DFT results

YCuSb₂ (P4/nmm) | DFT-r2SCAN | ρ(300 K): 7.07 g cm⁻³ | static-lattice bulk modulus: 74 GPa | incompressibility at 0 K: 73 GPa | incompressibility at 300 K: 69 GPa | Cp(300 K): 100.8 J/(mol K) | specific heat capacity at 300 K: 0.254 kJ/(kg K)
Cu3Ti-type Cu₃Sn | DFT-r2SCAN | ρ(300 K): 8.99 g cm⁻³ | static-lattice bulk modulus: 123 GPa | incompressibility at 0 K: 120 GPa | incompressibility at 300 K: 112 GPa | Cp(300 K): 101.2 J/(mol K) | specific heat capacity at 300 K: 0.327 kJ/(kg K); vs experimental value: density = 8.9 g/cm³ (orthorhombic Cu3Ti type), bulk modulus = 113.8 GPa (ultrasonic pulse-echo), heat capacity = 101 J/(mol K) (orthorhombic Cu3Ti type)
Ag₂AlBSe₄ (I4̄) | DFT-r2SCAN | ρ(300 K): 5.36 g cm⁻³ | static-lattice bulk modulus: 68 GPa | incompressibility at 0 K: 67 GPa | incompressibility at 300 K: 65 GPa | Cp(300 K): 180.0 J/(mol K) | specific heat capacity at 300 K: 0.317 kJ/(kg K)
BaGe₂O₅ (Cmce) | DFT-r2SCAN | ρ(300 K): 6.04 g cm⁻³ | static-lattice bulk modulus: 105 GPa | incompressibility at 0 K: 101 GPa | incompressibility at 300 K: 96 GPa | Cp(300 K): 151.2 J/(mol K) | specific heat capacity at 300 K: 0.417 kJ/(kg K)
BaTi₂O₅ (C2) | DFT-r2SCAN | ρ(300 K): 5.03 g cm⁻³ | static-lattice bulk modulus: 129 GPa | incompressibility at 0 K: 125 GPa | incompressibility at 300 K: 122 GPa | Cp(300 K): 156.8 J/(mol K) | specific heat capacity at 300 K: 0.500 kJ/(kg K); vs experimental value: density = 5.2 g/cm³ (monoclinic, single crystal)